DFT results

## hexagonal LaLi3Al2 (space group P6/mmm)
vdW-DF-cx results
remark: without LO-TO splitting
highest phonon wavenumber at q = 0 (without LO–TO splitting): 467 cm^-1

## tetragonal ordered TaW0.5Mo2.5 (space group I4/mmm)
PET-MAD-S 1.6 (machine-learned potential) results
remark: without LO-TO splitting
highest phonon wavenumber at q = 0 (without LO–TO splitting): 242 cm^-1

## hexagonal BaO (space group P6_3/mmc)
rev-vdW-DF2 results
remark: without LO-TO splitting
highest phonon wavenumber at q = 0 (without LO–TO splitting): 274 cm^-1
measured: BaO (Fm-3m): highest zone-centre phonon 146 cm⁻¹ (infrared TO mode)

## graphite (C) (space group P63/mmc), +2% uniaxial strain along [1-100]
GFN1-xTB (tight binding) results
remark: without LO-TO splitting
highest phonon wavenumber at q = 0 (without LO–TO splitting): 1486 cm^-1
measured: unstrained C (graphite, P63/mmc): highest zone-centre phonon 1587 cm⁻¹ (single crystal, E1u mode, infrared-active)

## NbTi2AlB (space group P4/mmm)
PET-MAD-S 1.6 (machine-learned potential) results
remark: without LO-TO splitting
highest phonon wavenumber at q = 0 (without LO–TO splitting): 717 cm^-1

## BaAg2SnS2Se2 (space group C2)
r2SCAN results
remark: without LO-TO splitting
highest phonon wavenumber at q = 0 (without LO–TO splitting): 338 cm^-1

## Sn2Ge13Si (space group P3m1)
PET-OMat-S (machine-learned potential) results
remark: without LO-TO splitting
highest phonon wavenumber at q = 0 (without LO–TO splitting): 361 cm^-1

## rhombohedral BaTl2Se2O8 (space group R-3m)
SevenNet-0 (machine-learned potential) results
remark: without LO-TO splitting
highest phonon wavenumber at q = 0 (without LO–TO splitting): 803 cm^-1

## monoclinic C12H6CdF2N2O4 (space group C2/c)
r2SCAN+rVV10 results
remark: without LO-TO splitting
highest phonon wavenumber at q = 0 (without LO–TO splitting): 3247 cm^-1

## tetragonal Al2AgCu5 (space group P4/mmm)
EAM (force field) results
remark: without LO-TO splitting
highest phonon wavenumber at q = 0 (without LO–TO splitting): 279 cm^-1

## rhombohedral WSi4C5 (space group R3m)
GFN1-xTB (tight binding) results
remark: without LO-TO splitting
highest phonon wavenumber at q = 0 (without LO–TO splitting): 779 cm^-1

## Li4OI2 (space group I4/mmm)
SevenNet-0 (machine-learned potential) results
remark: without LO-TO splitting
highest phonon wavenumber at q = 0 (without LO–TO splitting): 529 cm^-1

## triclinic Cu5O2(AsO4)2 (space group P-1)
r2SCAN+U results
remark: without LO-TO splitting
highest phonon wavenumber at q = 0 (without LO–TO splitting): 836 cm^-1

## orthorhombic Ba2Au3Ge (space group Pmm2)
PBEsol results
remark: without LO-TO splitting
highest phonon wavenumber at q = 0 (without LO–TO splitting): 198 cm^-1

## monoclinic InAlSnF6 (space group Cm)
r2SCAN+rVV10 results
remark: without LO-TO splitting
highest phonon wavenumber at q = 0 (without LO–TO splitting): 604 cm^-1

## tetragonal SrSbTe2F (space group P4/nmm)
r2SCAN+rVV10 results
remark: has imaginary modes; without LO-TO splitting
highest phonon wavenumber at q = 0 (without LO–TO splitting): 282 cm^-1

## orthorhombic Li2CdSiO4 (space group Pnma)
r2SCAN results
remark: without LO-TO splitting
highest phonon wavenumber at q = 0 (without LO–TO splitting): 967 cm^-1

## Hg5Se2Te3 (space group R3m)
r2SCAN results
remark: without LO-TO splitting
highest phonon wavenumber at q = 0 (without LO–TO splitting): 166 cm^-1

## orthorhombic TiSe5 (space group Cmcm)
r2SCAN+rVV10 results
remark: without LO-TO splitting
highest phonon wavenumber at q = 0 (without LO–TO splitting): 346 cm^-1

## cubic TiMnRhSn (space group F-43m), at the lattice parameters of TiMnRhGe
MACE-MPA-0 (machine-learned potential) results
remark: without LO-TO splitting
highest phonon wavenumber at q = 0 (without LO–TO splitting): 288 cm^-1

## orthorhombic RbYLuF7 (space group Amm2), at the lattice parameters of CsYLuF7
PBEsol results
remark: without LO-TO splitting
highest phonon wavenumber at q = 0 (without LO–TO splitting): 486 cm^-1

## monoclinic ordered Cd0.6Zn0.4Te (space group Cm)
bond-order (force field) results
remark: without LO-TO splitting
highest phonon wavenumber at q = 0 (without LO–TO splitting): 233 cm^-1

## orthorhombic Sc2InSe4 (space group Cmcm)
r2SCAN results
remark: without LO-TO splitting
highest phonon wavenumber at q = 0 (without LO–TO splitting): 270 cm^-1

## In3Ga5As7Sb (space group Pm)
PET-OMat-S (machine-learned potential) results
remark: without LO-TO splitting
highest phonon wavenumber at q = 0 (without LO–TO splitting): 247 cm^-1

## tetragonal ScNbGa (space group P4/nmm)
PBEsol results
remark: without LO-TO splitting
highest phonon wavenumber at q = 0 (without LO–TO splitting): 265 cm^-1

## tetragonal Sc5RhNi4 (space group P4/mmm)
SevenNet-l3i5 (machine-learned potential) results
remark: without LO-TO splitting
highest phonon wavenumber at q = 0 (without LO–TO splitting): 281 cm^-1

## cubic double perovskite Sr2AlTaO6, ε_biax = +3% in the (110) plane, all other strains zero
r2SCAN results
remark: without LO-TO splitting
highest phonon wavenumber at q = 0 (without LO–TO splitting): 803 cm^-1

## rhombohedral CdTlAs3O6 (space group R3)
HSE06 results
remark: without LO-TO splitting
highest phonon wavenumber at q = 0 (without LO–TO splitting): 834 cm^-1

## CaN (space group C2/m)
r2SCAN results
remark: without LO-TO splitting
highest phonon wavenumber at q = 0 (without LO–TO splitting): 1498 cm^-1

## MgCdSn2As4 (space group I-4)
r2SCAN+rVV10 results
remark: without LO-TO splitting
highest phonon wavenumber at q = 0 (without LO–TO splitting): 293 cm^-1

## CsP7 (space group Pbcm)
r2SCAN+rVV10 results
remark: without LO-TO splitting
highest phonon wavenumber at q = 0 (without LO–TO splitting): 488 cm^-1

## cubic Tl3SO4F (space group P-43m)
HSE06 results
remark: without LO-TO splitting
highest phonon wavenumber at q = 0 (without LO–TO splitting): 1055 cm^-1